In2IF2 (I4/mmm, No. 139) by r2SCAN+rVV10 → theoretical energy band gap 0.00 eV
dipotassium disulfide (Cmce, No. 64) by HSE06 hybrid DFT → theoretical energy band gap 3.15 eV
BeLiBO3 (P-1, No. 2) by HSE06 hybrid DFT → theoretical energy band gap 8.16 eV
ordered Ta0.5Nb0.5N (Pbcm, No. 57), SL with (m, n) = (2, 2) by HISS → theoretical energy band gap 0.00 eV
GaZn2Pd4Ca (R-3m, No. 166) by r2SCAN meta-GGA → theoretical energy band gap 0.00 eV
In2ScYN4 (P4mm, No. 99), -3% strain applied along the [001] axis by DFT-LDA → theoretical energy band gap 0.34 eV
copper(I) ferrite (C2/m, No. 12) by r2SCAN+rVV10 → theoretical energy band gap 0.27 eV [expt.: CuFeO2 (R-3m): optical gap = 1.47 eV (at an unstated temperature)]
Rb3NaCuSiAs3 (P-6) by r2SCAN+rVV10 → theoretical energy band gap 0.43 eV
Na4Al3CrP8O28 (P1, No. 1) by r2SCAN+U → theoretical energy band gap 3.83 eV
Np3PaLi4S8 (R-3m, No. 166) by HSE06 hybrid DFT → theoretical energy band gap 0.00 eV
In4IrBa (Pmma, No. 51) by r2SCAN+SOC → theoretical energy band gap 0.00 eV
ThC, (001) film, about 8 Å thick, with Y for the outermost Th by DFT (PBEsol) → theoretical energy band gap 0.00 eV
Cs2PaI6 (Fm-3m) by HSE06 hybrid DFT → theoretical energy band gap 3.16 eV
BaBS3 (P1, No. 1) by G0W0 with spin-orbit coupling → theoretical energy band gap 3.34 eV
Co8P8Te5Se3 (P1, No. 1), (001)-plane biaxial strain: -1% by HSE06 hybrid DFT → theoretical energy band gap 1.10 eV
TcAgLiBr6 (P-31c, No. 163) by HSE06 hybrid DFT → theoretical energy band gap 2.11 eV
ruthenia (P4_2/mnm, No. 136) by r2SCAN0 → theoretical energy band gap 2.06 eV [expt.: band gap = 0 eV (a metal, no gap)]
AlGa3Li4Cs8As8 (C2, No. 5) by HSE06+D3 → theoretical energy band gap 1.81 eV
1:2 ordered perovskite barium magnesium tantalum oxide by r2SCANh → theoretical energy band gap 4.74 eV
Mn2LaSr2O7 (I4mm, No. 107), ferromagnetic by SOGGA11 → theoretical energy band gap 0.00 eV
GaZnAg2Sc4 (R-3m, No. 166), (11-20) surface, 9.5 Å thick film by r2SCAN meta-GGA → theoretical energy band gap 0.00 eV
sodium zirconium oxide (Cmmm, No. 65) by HSE06 hybrid DFT → theoretical energy band gap 4.86 eV
PdCuKF6 (P2, No. 3) by HSE06 hybrid DFT → theoretical energy band gap 2.07 eV
K2Li3I5 (C2/m) by HSE06 hybrid DFT → theoretical energy band gap 4.91 eV
MgF2 (Pa-3), at 8 GPa by DFT (PBEsol) → theoretical energy band gap 7.33 eV [expt.: MgF2 (P42/mnm) at ambient pressure: optical gap = 11.8 eV (single crystal, approximate one-photon absorption edge)]
HfSc4Y (Amm2, No. 38), (010) surface, 9.8 Å thick film by r2SCAN meta-GGA → theoretical energy band gap 0.00 eV
Sc5C2 (P-3m1, No. 164), non-spin-polarized by r2SCAN meta-GGA → theoretical energy band gap 0.00 eV
NaAu3HfTe4 (P-43m) by HSE06 hybrid DFT → theoretical energy band gap 1.41 eV
SnCs2F3Br (I4mm, No. 107) by HSE06 hybrid DFT → theoretical energy band gap 4.45 eV
Hg5MgSeTe5 (P3m1, No. 156) by SCAN0 → theoretical energy band gap 0.76 eV
ordered Mg0.5Cd0.5S (P1, No. 1) by r2SCAN meta-GGA → theoretical energy band gap 2.48 eV
ZnNi6Sc (P-6m2, No. 187) by OFR2 → theoretical energy band gap 0.00 eV